Crystal	Symmetry	Functional	Remark	Formation energy [eV/atom]	experimental value
Mo3Ag	Pm-3m, cubic	PET-OMAD-S (machine-learned potential)	-	0.42	-
ZrGeTe	P4/nmm	PBEsol	-	-0.88	-
Rh4La13Sb9Te4	R3, rhombohedral	PBEsol	-	-1.23	-
BaSrSn2P2	P4mm	r2SCAN	-	-0.85	-
MgK2F4	I4/mmm, tetragonal	r2SCAN	-	-3.43	-
VZnLiO4	Cmcm, orthorhombic	r2SCAN	-	-2.24	-
fluorite CdF2	Fm-3m, cubic	PET-MAD-S 1.6 (machine-learned potential)	-	-2.52	formation enthalpy -700.4 kJ/mol, or -2.42 eV/atom (298 K, fluorine bomb calorimetry)
SrSiOTeSe	P212121, orthorhombic	HSE06+D3	-	-1.86	-
V3S4	C2/m	r2SCAN	-	-1.30	-
ZrGe2TeF6	Amm2, orthorhombic	r²SCAN+D4	-	-2.55	-
GeSbI2	P-3m1	r²SCAN+rVV10	-	-0.22	-
NbTaS2Cl2	P3m1, trigonal	vdW-DF-cx	-	-1.32	-
CrPdO2	R-3m, rhombohedral	r2SCAN	-	-1.69	-
K3S3Cl	Ama2, orthorhombic	r²SCAN+rVV10	-	-1.29	-
Bi2Tl	Cmmm, orthorhombic	r2SCAN	-	0.02	-
Ba2ThO4	Pbam	PBEsol	-	-3.20	-
IrCoMnSi	P42/mmc, tetragonal	r2SCAN	-	-0.53	-
Sc2ZnS4 thiospinel	-	HSE06	-	-1.81	-
Ca3Au4	Pmma	PBE	-	-0.76	-
NbTeBr3	P2/c, monoclinic	r²SCAN+D4	-	-0.92	-
Li5BCH2	P-3m1, trigonal	r2SCAN	-	-0.33	-
InNa5S4	P21/m, monoclinic	r²SCAN+rVV10	-	-1.23	-
V2BeF6	P21, monoclinic	r²SCAN+U	-	-3.13	-
Bi2Au3Li	R-3m, rhombohedral	r2SCAN	-	-0.14	-
CaLiP	P4/nmm, tetragonal	r²SCAN+rVV10	-	-1.19	-
Be2CuRh	Fm-3m, cubic	r2SCAN	-	-0.44	-
RbGeAs	P63mc, hexagonal	r2SCAN	-	-0.36	-
ZnCd2Se3	P3m1, trigonal	WC	doubtful: it includes the strain energy of another functional's geometry	-0.58	-
Sn2La2O7	Fd-3m, cubic	r2SCAN	-	-2.81	formation enthalpy -3091 kJ/mol (drop solution calorimetry with the oxides' enthalpies)
HgF	I4/mmm	r2SCAN	-	-1.36	formation enthalpy -485 kJ/mol for Hg2F2, or -1.26 eV/atom (298 K)
Be2EuGe2	P4/nmm, tetragonal	r2SCAN	-	-0.37	-
ZrHfC2	P4/mmm, tetragonal	MACE-MPA-0 (machine-learned potential)	-	-0.95	-